DFT (r2SCAN) gives Hf2Cr3Si (space group P63/mmc) a volume of 15.0 Å³/atom. r²SCAN+D3(BJ) gives rhombohedral S (space group R-3) (P = 2 GPa) a volume of 20.8 Å³/atom. As measured, S (R-3) at ambient pressure has a volume of 24.10 Å³/atom (diffraction). DFT (r2SCAN) gives NaMnAs (space group P4/nmm) a volume of 20.5 Å³/atom. Experiment gives it a volume of 20.87 Å³/atom (diffraction). r²SCAN+U gives Cu5MnF12 (space group C2/m) a volume of 11.6 Å³/atom. DFT (PBEsol) gives Na2AgAuTe2 (space group P-6m2) a volume of 25.9 Å³/atom. vdW-DF3-opt1 predicts that Hf2GeAs3 (space group P-4m2) has a volume of 18.4 Å³/atom. DFT (r2SCAN) predicts that MgPtTeO6 (space group P-31c) has a volume of 11.3 Å³/atom. DFT (r2SCAN) predicts that BaAcPuO6 (space group P-31c) has a volume of 18.5 Å³/atom. DFT (r2SCAN) gives Zr10AgAu (space group C2/m) a volume of 21.9 Å³/atom. DFT (r2SCAN) gives SrMgPd2Zn (space group I-4m2) a volume of 20.8 Å³/atom. DFT (r2SCAN) predicts that Zr4AgGa (space group I422) has a volume of 20.8 Å³/atom. DFT (r2SCAN) gives Ra2Ca(BO3)2 (space group C2/m) a volume of 14.5 Å³/atom. DFT (r2SCAN) gives ZrSi2 (space group P6222) a volume of 16.6 Å³/atom. Measurements on ZrSi2 (Cmcm) find a volume of 16.71 Å³/atom (diffraction). r²SCAN+rVV10 gives C8H12N6O3 (space group P-1) a volume of 8.7 Å³/atom. DFT (r2SCAN) predicts that YbAgS2 (space group I41/amd) has a volume of 21.0 Å³/atom. As measured, it has a volume of 21.16 Å³/atom (diffraction). DFT (r2SCAN) gives BaOsF6 (space group R-3m) a volume of 14.8 Å³/atom. DFT (r2SCAN) predicts that Sc2HfRh9 (space group P4/mmm) has a volume of 14.9 Å³/atom. OFR2 predicts that AgCuSnTe3 (space group P21/m) has a volume of 25.6 Å³/atom. MACE-MPA-0 (machine-learned potential) predicts that Li2TlAsTe4 (space group I-42m) has a volume of 31.5 Å³/atom. DFT (PBEsol) gives Al3B3Sb4As2 (space group P3m1) a volume of 21.5 Å³/atom. DFT (r2SCAN) predicts that a random alloy of Ti0.476Zr1.524Cu (space group I4/mmm) has a volume of 18.3 Å³/atom. DFT (r2SCAN) predicts that tetragonal Pr2NiO4 (space group I4/mmm) has a volume of 13.1 Å³/atom. In the lab, Pr2NiO4 (Cmce) shows a volume of 13.16 Å³/atom (diffraction). GFN1-xTB (tight binding) gives GaAl2BP4 (space group Pmm2) a volume of 19.1 Å³/atom. r²SCAN-L predicts that HfV2In4 (space group I4/mmm) has a volume of 19.4 Å³/atom.